First-principles data

Calculations on Ba2TiSnO6 [P4/mmm] (-1.5% biaxial strain in the (001) plane) with PET-OMat-S (machine-learned potential) yield an energy relative to the unstrained cell of 5.893 meV/atom and a mean in-plane stress, positive in tension of -4.678 GPa.

Experiment gives CaNi2Si2 (I4/mmm) a = 3.987, c = 9.672 Å (diffraction). Calculations on the calcium nickel silicide CaNi₂Si₂ [I4/mmm, no. 139] with DFT-PBEsol yield a lattice constant a of 3.949 Å, a lattice constant c of 9.572 Å, a density of 4.752 g/cm³ and a mean distance to the nearest neighbour of 2.438 Å.

Calculations on ZnGa2ZrN4 [R3m] with r2SCAN+rVV10, for one domain at 0 K yield a size of the longitudinal piezoelectric coefficient d along c of 1.5 pC/N.

Calculations on the scandium gallium nitride Sc₂GaN₃ [Immm, no. 71] with HSEsol yield a theoretical band gap of 1.9 eV.

Calculations on P₄SiSr₂ [I-42d, no. 122] with r2SCAN+rVV10, averaged at 300 K yield a mean hole mass of 1.37 mₑ.

Calculations on purple plague (AuAl₂) (+2% (001) biaxial strain) with DFT-r2SCAN yield a density of states within about 0.2 eV of the Fermi level of 0.293 states/eV per atom, a mean Fermi velocity of 10.92 10⁵ m/s, a Drude plasma energy (mean over directions) of 7.612 eV, a Drude plasma energy (in the basal plane) of 7.702 eV, a Drude plasma energy (along c) of 7.428 eV and a resistivity times mean free path, ρλ (mean over directions) of 10.38 10⁻¹⁶ Ω m².

With G0W0 from r2SCAN, we obtain for LiClO₄·H₂O [C2/c, no. 15] a theoretical excess of the least direct gap over the band gap by G0W0, before the exciton of 0.02 eV.

Calculations on ClMg₂NaSe₂ [Cmc2₁, no. 36] with DFT-r2SCAN yield a theoretical band gap of 3.3 eV.

Calculations on aluminum thiophosphate [I222, no. 23] with r2SCAN, averaged at 300 K yield a mean hole mass of 1.93 mₑ.

Calculations on AlLiO₆Si₂ [C2/c, no. 15] with DFT-r2SCAN yield a net magnetic moment of 0.0 μB per atom.

With SevenNet-l3i5+D3(BJ) (machine-learned potential), we obtain for a sheet of Bi2Sb2S3Te2Se [Cm] (1 layer) a cleavage energy of 0.4 J/m².

Calculations on SbPO4 [P21/m] with r2SCAN+rVV10 yield a lowest optical vibration at Γ of 60 cm⁻¹ and a highest vibration at Γ, with the longitudinal shift of 1195 cm⁻¹.